cobalt gallium tantalum sulfide (CoGaTaS5) [P3m1, no. 156] by r2SCAN+rVV10 => volume per atom 17.7 Å^3/atom
intermetallic Ti2Sn [P63/mmc, no. 194], Lu(Ti) (11-fold site), 1 in 24 by HSE06 hybrid DFT => N(E) within ~0.4 eV of E_F 0.469 states/eV per atom
Co3Ag [P-6m2], (11-20) surface, 6.4 Å film by DFT (PBEsol) => total magnetic moment per atom 1.29 μ_B/atom
nalipoite (Li2NaPO4), at 600 K by r2SCAN meta-GGA => intragrain lattice thermal conductivity along a for a grain size of 100 nm 1.6 W/mK, phonon thermal conductivity in the b direction inside one 100 nm grain 3.0 W/mK, single-grain lattice thermal conductivity κ_l (c axis, 100 nm grain) 1.9 W/mK
tantalum niobium carbide (TaNbC) [C2/m, no. 12] by r2SCAN meta-GGA => plasma energy ħω_p 3.40 eV, RMS Fermi velocity 5.21 ×10⁵ m/s, resistivity–mean free path product (ρλ) 24.2 ×10⁻¹⁶ Ω m², ω_p,min 3.25 eV, max. plasma freq. 3.58 eV, resistivity–mean free path product along the best axis 22.0 ×10⁻¹⁶ Ω m²
Sr3NbO6 [P21/c] by r2SCAN meta-GGA => Nb local moment -0.03 μ_B
copper gallium aluminum telluride (Cu4Ga3AlTe8) [P-4m2, no. 115] by r2SCAN+rVV10 => calculated E_g 0.14 eV; vs observed: CuAl0.25Ga0.75Te2 (alloy, I-42d): band gap = 1.34 eV (nanostructure)
nickel palladium sulfide (NiPd3S4) [P42/m, no. 84], at 600 K by r2SCAN meta-GGA => phonon frequency below which 50% of the heat is carried 56 cm-1, phonon frequency below which 90% of the heat is carried 114 cm-1
yttrium americium oxide (YAm2O6) [Immm, no. 71] by r2SCAN meta-GGA => zz component of the Y electric-field-gradient tensor in its principal axis system -0.45 ×10²¹ V/m², asymmetry parameter of the electric field gradient at Y 0.93
intermetallic Pd2Pt3Cu3 [C2/m, no. 12] by r2SCAN meta-GGA => ΔE_f -0.11 eV per atom
intermetallic Sr2Ag2In [C2/c, no. 15] by DFT (PBEsol) => Debye temperature from elastic constants 181.2 K
strontium manganese oxide (SrMn2O6) [P-31m, no. 162] by r2SCAN+U => real part of the dielectric function at 633 nm 4.0, ε″(633 nm) 0.96
InAl3P2As2 [Cmm2] by PET-MAD-S 1.6 (machine-learned potential) => volume per atom 22.9 Å^3/atom
Sn2Sb2Te5 [P-3m1, no. 164] by r2SCAN+rVV10 => 298 K rms displacement ⟨u_c²⟩^(1/2) of tin atoms 0.128 Å, 298 K rms displacement ⟨u_⊥c²⟩^(1/2) of tin atoms 0.114 Å, 298 K rms displacement ⟨u_c²⟩^(1/2) of antimony atoms 0.138 Å, 298 K rms displacement ⟨u_⊥c²⟩^(1/2) of antimony atoms 0.121 Å, 298 K rms displacement ⟨u_c²⟩^(1/2) of tellurium atoms 0.111 Å, 298 K rms displacement ⟨u_⊥c²⟩^(1/2) of tellurium atoms 0.100 Å
barium bismuth antimonide (BaBi2Sb) [P4/mmm, no. 123] by r2SCAN+rVV10 => lightness (L*) 88, CIE 1976 a* coordinate 1, CIELAB yellow-blue coordinate b* 6, colour coordinate C* (CIELAB) 6
YSbO4 [Cmmm] by DFT (PBEsol) => volume per atom 13.3 Å^3/atom